First-principles data

| formula | space group | system | functional | remark | result | expt. |
|---|---|---|---|---|---|---|
| tetragonal Mg3 Te4 Zn1 | I-42m | - | hybrid DFT (HSE06) | - | calculated smallest direct gap 2.94 eV | - |
| monoclinic CsPO3 (cesium metaphosphate) | P21/c | - | DFT (r2SCAN) | - | calculated smallest direct gap 6.09 eV | - |
| orthorhombic Au1 K1 S5 | Ibam | - | hybrid DFT (HSE06) | - | calculated smallest direct gap 2.72 eV; calculated band gap in the presence of spin-orbit coupling 2.56 eV; calculated Eg^dir (with SOC) 2.66 eV | - |
| α-cesium antimony chloride | P321 | - | HSE06+D3 | - | calculated smallest direct gap 2.99 eV | Cs3Sb2Cl9 (orthorhombic beta phase, Pnma): optical gap 2.98 eV (UV-vis diffuse reflectance) |
| tetragonal Ba1 Ga2 Te4 | I422 | - | hybrid DFT (HSE06) | - | calculated smallest direct gap 1.54 eV; calculated band gap in the presence of spin-orbit coupling 0.89 eV; calculated Eg^dir (with SOC) 1.52 eV | - |
| rhombohedral Bi2 Mg1 O6 Sn1 | R3 | - | hybrid DFT (HSE06) | - | calculated smallest direct gap 4.48 eV; calculated band gap in the presence of spin-orbit coupling 3.80 eV; calculated Eg^dir (with SOC) 4.02 eV | - |
| monoclinic Ac2 Ce1 O6 Rb3 | C2/m | - | hybrid DFT (HSE06) | - | calculated smallest direct gap 2.36 eV | - |
| hexagonal Cs1 Np1 Te2 | P63/mmc | - | r2SCAN+rVV10 | - | calculated smallest direct gap 0.90 eV | - |
| Sr4ZrN4 | P-1 | - | hybrid DFT (HSE06) | - | calculated smallest direct gap 1.88 eV; calculated band gap in the presence of spin-orbit coupling 1.76 eV | - |
| TiBr2 | P63/mmc | no spin | HSE06+D3 | - | calculated smallest direct gap 1.31 eV; mass density 5.43 g cm⁻³ | TiBr2 (CdI2 type, P-3m1): density 4.66 g/cm³ (X-ray diffraction) |
| monoclinic O4 Tb1 Y1 | Cm | - | hybrid DFT (HSE06) | 4f levels left out | calculated smallest direct gap 5.87 eV | - |
| pyrochlore lutetium stannate | - | - | GW (G0W0 from r2SCAN) | - | calculated smallest direct gap 5.00 eV; quasiparticle renormalization factor Z at the VBM 0.78; quasi-particle pole strength at the conduction band bottom 0.84; calculated band gap in the presence of spin-orbit coupling 4.98 eV; calculated Eg^dir (with SOC) 4.98 eV | - |